DFT results

compound  space group  system  functional  calculated smallest direct gap [eV]  experiment
Na3H2At  #139  +2% biaxial strain parallel to (001)  MS-PBEl  3.875  -
Mg3Zn3S5Se  #156  -  B1WC  2.928  -
InScO3  R3c  -  WC  2.821  -
α-cristobalite SiO2  P41212  -  HSE06  7.509  SiO2 (P42/mnm): optical gap 8.75 eV (single crystal, 290 K, optical absorption threshold)